chalcopyrite ZnSiP2 in I-42d; DFT-r2SCAN; equilibrium volume at 300 K 19.06 A^3/atom; ρ(300 K) 3.38 g cm⁻³; bulk modulus K0 in the static approximation 94 GPa; inverse compressibility at 0 K 92 GPa; inverse compressibility at 300 K 91 GPa; heat capacity at constant pressure (T = 300 K) 84.0 J/(mol K); vs measured: density = 3.35 g/cm³ (chalcopyrite, pycnometric), bulk modulus = 97.5 GPa (powder)
Cu4In3AlSe8 in P1; DFT-r2SCAN; constant-volume heat capacity (Cv, 50 K) 149 J/(mol K); constant-volume heat capacity (Cv, 100 K) 274 J/(mol K); constant-volume heat capacity (Cv, 200 K) 357 J/(mol K); constant-volume heat capacity (Cv, 298 K) 379 J/(mol K); constant-volume heat capacity (Cv, 600 K) 394 J/(mol K); constant-volume heat capacity (Cv, 1000 K) 397 J/(mol K)